{"formula": "C₂HgN₂", "sg": "#122", "case": "at 1 GPa", "xc": "rVV10", "lowest ω_opt(Γ) (< 0 if imaginary) [cm⁻¹]": 40.56}
{"formula": "VSiO₉P₂", "sg": "#130", "xc": "r2SCAN+U", "avg. on-site spring constant k of V [N/m]": 541, "avg. on-site spring constant k of Si [N/m]": 767, "avg. on-site spring constant k of P [N/m]": 1050, "avg. on-site spring constant k of O [N/m]": 400}
{"formula": "AlAu₂LaO₄", "sg": "#12", "xc": "HSE", "unit-cell edge length a [Å]": 12.01, "unit cell dimension b [Å]": 3.359, "lattice parameter c [Å]": 5.980, "ρ [g/cm³]": 8.669, "average nearest-neighbor distance [Å]": 1.997, "lattice angle β of the conventional cell [deg]": 97.87}
{"formula": "Ga₂AuPdLa", "sg": "#129", "xc": "r²SCAN", "elastic modulus c11 [GPa]": 153, "elastic modulus c12 [GPa]": 58.4, "elastic modulus c13 [GPa]": 97.6, "elastic modulus c33 [GPa]": 122, "elastic modulus c44 [GPa]": 31.5, "elastic modulus c66 [GPa]": 20.8}
{"formula": "Mn₅O₈", "sg": "#12", "xc": "HSE", "calculated smallest direct gap [eV]": 2.66, "ρ [g/cm³]": 4.94, "ΔE vs. competing phases [meV/atom]": 19, "experimental value": "density = 4.85 g/cm³ (monoclinic, 293 K)"}
{"formula": "RhMo", "sg": "#187", "xc": "GGA-PBEsol", "near-Fermi-level density of states (DOS, window half-width ≈ 0.2 eV) [states/eV per atom]": 0.918, "average v_F [10⁵ m/s]": 4.912, "direction-averaged Drude plasma frequency [eV]": 7.009, "ħω_p,ab [eV]": 7.246, "Drude plasma energy ħω_p along the c axis [eV]": 6.507, "direction-averaged ρλ [10⁻¹⁶ Ω m²]": 5.835}
{"formula": "NbPt3", "sg": "Pm-3m", "xc": "LDA", "lowest ω_opt(Γ) (< 0 if imaginary) [cm⁻¹]": 107.9}
{"formula": "K2NaSbF6", "sg": "P21/c", "xc": "r²SCAN", "band gap E_g neglecting spin-orbit coupling (r2SCAN) [eV]": 4.57}
{"formula": "L12 Pt₃Fe", "case": "at 2.5 GPa", "xc": "r²SCAN", "remark": "not the ground state", "magnetic moment [μ_B/atom]": 1.17, "experimental value": "Fe0.25Pt0.75 (alloy, Fm-3m) at ambient pressure: saturation moment per atom = 0.94 μB (4.2 K, magnetization)"}
{"formula": "Ga₄LaCa₃", "sg": "#123", "xc": "r²SCAN", "Ca 3d partial density of states at the Fermi level per eV per Ca atom": 0.38, "La 5d partial density of states at the Fermi level per eV per La atom": 0.63, "La 4f partial density of states at the Fermi level per eV per La atom": 0.18, "Ga 4s partial density of states at the Fermi level per eV per Ga atom": 0.050, "Ga 4p partial density of states at the Fermi level per eV per Ga atom": 0.56}
{"formula": "scheelite hafnium germanate", "case": "F atom occupying an O lattice site, in the growth environment that most promotes this defect", "xc": "r2SCAN with HSE06 band edges", "formation energy in the +1 charge state with the Fermi level at the valence band maximum [eV]": -2.60, "formation energy in the 0 charge state with the Fermi level at the valence band maximum [eV]": 2.18, "formation energy in the -1 charge state with the Fermi level at the valence band maximum [eV]": 6.65}
{"formula": "(110)-oriented Bi₂Sr₅O₂ surface", "sg": "#46", "xc": "r²SCAN", "γ_surf [J/m2]": 0.61}
{"formula": "PtPb", "sg": "P63/mmc", "xc": "r²SCAN", "Bader volume averaged over Pt sites [Å3]": 22.5, "Bader volume averaged over Pb sites [Å3]": 22.2}
{"formula": "(1̄23)-oriented Sc₁₀Cu₄Tl₅S₂₀ surface", "sg": "#2", "xc": "r2SCAN+rVV10", "E_vac − E_F [eV]": 5.05}
{"formula": "(001)-oriented AlCa₃Sb₃ surface", "sg": "#62", "case": "outermost layer Ca, subsurface CaSb, from the bulk band edges", "xc": "r2SCAN+rVV10", "E_vac − E_VBM [eV]": 2.69}
{"formula": "V₂AlBaO₈", "sg": "#164", "xc": "r²SCAN", "magnitude of the Al quadrupole coupling constant [MHz]": 1.01, "position of the highest-frequency peak in the aluminum NQR spectrum [MHz]": 0.304, "principal component of the electric field gradient at the vanadium site [×10²¹ V/m²]": 0.60, "V quadrupolar asymmetry parameter η_Q": 0.00, "magnitude of the V quadrupole coupling constant [MHz]": 0.750, "position of the highest-frequency peak in the vanadium NQR spectrum [MHz]": 0.161}
{"formula": "AlInSi2S6", "sg": "Cm", "xc": "r2SCAN+D3(BJ)", "harmonic mean of the directional hole effective masses [m0]": 1.050, "largest normal-mode wavenumber at the simulation cell's Brillouin-zone center [cm⁻¹]": 587.2}
{"formula": "LiBePO4", "sg": "R3", "xc": "HSE", "calculated bandgap [eV]": 8.30}
{"formula": "(201)-oriented HfY₃N₄ surface", "sg": "#65", "case": "outermost layer N, subsurface Y₃HfN₂", "xc": "r²SCAN", "outward displacement of the outermost N atoms relative to the slab centre [Å]": -0.16}
{"formula": "Fm-3m Al(100) on Ia-3 In2O3(110)", "xc": "r2SCAN+rVV10", "remark": "this method failed a lab check: work of separation", "work per unit area to separate the interface into two free surfaces [J/m2]": 2.17}
{"formula": "VMgCuO₄", "sg": "#63", "xc": "r²SCAN", "r.m.s. amplitude of vibration of copper parallel to the a axis at 298 K [Å]": 0.193, "√⟨u_b²⟩ of Cu at 298 K [Å]": 0.135, "√⟨u_c²⟩ of Cu at 298 K [Å]": 0.099, "r.m.s. amplitude of vibration of magnesium parallel to the a axis at 298 K [Å]": 0.083, "√⟨u_b²⟩ of Mg at 298 K [Å]": 0.082, "√⟨u_c²⟩ of Mg at 298 K [Å]": 0.076}
{"formula": "Ca (001)–Sc-terminated ScB₂ (0001) (aluminium diboride type) interface", "xc": "r2SCAN+rVV10", "reversible work per unit area to separate the interface into two free surfaces [J/m2]": 1.43, "work of adhesion (lesser of the work of separation and twice the metal surface energy) [J/m2]": 1.10, "contact angle θ [deg]": 0}
{"formula": "LaMgPd2Zn2", "sg": "P-3m1", "xc": "r²SCAN", "elastic modulus c11 [GPa]": 147, "elastic modulus c12 [GPa]": 87.7, "elastic modulus c13 [GPa]": 51.0, "elastic modulus c33 [GPa]": 119, "elastic modulus c44 [GPa]": 26.6, "elastic modulus c14 [GPa]": 3.6}
{"formula": "orthorhombic ZnSiN2", "sg": "Pna21", "xc": "RPBE", "ΔH_f [eV atom⁻¹]": -0.60}